Calculated properties

crystal  space group  system  method  result  measured
V3C2Si  P63/mmc, hexagonal  -  DFT-r2SCAN  lattice constant a 2.922 angstrom; unit-cell parameter c 16.96 angstrom  -
HgCdSeTe  Pm, monoclinic  -  DFT-r2SCAN  lattice constant a 6.334 angstrom; b-axis lattice constant 4.513 angstrom; unit-cell parameter c 9.013 angstrom; ρ 6.697 g/cm3; average nearest-neighbour interatomic distance 2.718 angstrom; conventional unit cell angle β 90.03 deg  -
CaSeO4  I41/a  -  DFT-PBEsol  lattice constant a 5.054 angstrom; unit-cell parameter c 11.59 angstrom; ρ 4.107 g/cm3; average nearest-neighbour interatomic distance 1.794 angstrom  a = 5.048, c = 11.664 Å (synchrotron X-ray powder diffraction), density = 3.93 g/cm³ (tetragonal)
GaInN2  P-4m2, tetragonal  C_N center (next to 4 In), 1/16 substitution  DFT-r2SCAN  lattice constant a 3.333 angstrom; unit-cell parameter c 9.668 angstrom; average bond length at the dopant site (4 nearest neighbors) 2.160 angstrom; volumetric strain based on volume per atom 0.464 %  -
CoCs2SeSF  Cm, monoclinic  under uniaxial strain of -1% in the [11-20] direction  DFT-HSE06  lattice constant a 6.433 angstrom; b-axis lattice constant 3.737 angstrom; unit-cell parameter c 11.55 angstrom; ρ 5.441 g/cm3; average nearest-neighbour interatomic distance 2.657 angstrom; shortest Co–X distance (X in the first shell) 2.397 angstrom  -
Ga3BP4  P-4m2, tetragonal  -  DFT-r2SCAN  lattice constant a 3.669 angstrom; unit-cell parameter c 10.65 angstrom; ρ 3.981 g/cm3; average nearest-neighbour interatomic distance 2.243 angstrom  -
KYTe2O6  Pnma, orthorhombic  -  BLYP  lattice constant a 14.150 angstrom; b-axis lattice constant 6.112 angstrom; unit-cell parameter c 9.184 angstrom  a = 13.563, b = 5.991, c = 8.56 Å (298 K, diffraction, on the paper's own axes)
GeS  P213, cubic  -  DFT-PBEsol  lattice constant a 5.341 angstrom; ρ 4.565 g/cm3; average nearest-neighbour interatomic distance 2.632 angstrom  GeS (amorphous): density = 3.31 g/cm³ (freshly precipitated powder)